First-principles data

HSE06 run on monoclinic PbAcO₂F (P2₁/m, no. 11) finished: computed energy band gap = 3.62 eV
r²SCAN run on cubic Ti₆Sn₂N (Fm3̄m, no. 225) finished: minimum Ti–N interatomic distance = 2.12 angstrom, minimum Ti–Sn interatomic distance = 2.95 angstrom
r²SCAN+rVV10 run on rhombohedral Tl₃Bi₃VS₈ (R3̄m, no. 166) finished: DOS at E_F with SOC = 0.20 per eV per atom
r²SCAN run on orthorhombic La₃Mg₂Ag₃In (Amm2, no. 38) finished: median phonon energy weighted by contribution to the resistivity at 77 K = 7.6 meV
r²SCAN shifted to the HSE06 gap run on monoclinic Na₂MnCr₂Se₆ (C2/m, no. 12) finished: computed absorption onset relative to the band gap = 0.40 eV, E_onset (direct absorption, α = 10/μm) = 1.21 eV, 589 nm absorption coefficient due to k-conserving transitions = 21 per μm, ideal solar conversion efficiency of a 0.5 micron thick PV cell without phonon-assisted absorption = 4.4 %
r²SCAN run on amorphous ZrO₂–Ru₃Zn interface (remark: a learned potential made the glass) finished: vacuum work function of the separated metal slab = 4.350 eV, unrelaxed W_sep = 1.518 J/m²
LDA run on orthorhombic Ba₃Y (Pmm2, no. 25) finished: average volume per atom = 44.1 Å³ per atom
r²SCAN+rVV10 run on orthorhombic Y₃AuSe₂ (Immm, no. 71) finished: ħω_p (intraband, unscreened) = 3.16 eV, lowest principal unscreened plasma frequency = 2.56 eV, lowest volume plasmon energy E_p = 12.03 eV, solar absorptance of an opaque sample = 57 %, T_vis of a 10 nm film = 42 %, width of the hyperbolic frequency range = 0.00 eV
HISS run on α-NiMoO4 (C2/m), +1.6% biaxial strain in the (001) plane finished: hole effective mass (harmonic mean over directions) = 1.359 m0, largest atomic spin magnetic moment = 1.778 Bohr magnetons [experimental value: unstrained NiMoO4 (C2/m): ordered moment = 1.62 μB (for Ni, 1.5 K, neutron powder diffraction)]
r²SCAN run on cubic TiTaMoCo (F4̄3m, no. 216) finished: average volume per atom = 14.9 Å³ per atom
Boltzmann equation in r²SCAN+U run on monoclinic HfV₂O₆ (C2/m, no. 12) finished: wave-like tunneling fraction of the lattice thermal conductivity at 300 K from the Boltzmann transport equation with r2SCAN+U = 4.88 %, mean relative phonon linewidth at 300 K (r2SCAN+U) = 2.3 %
HSE06+SOC run on GeSi3 (P-4m2) finished: 600 K thermoelectric power (TEP) without doping = 100 μV K⁻¹, 900 K thermoelectric power (TEP) without doping = 78 μV K⁻¹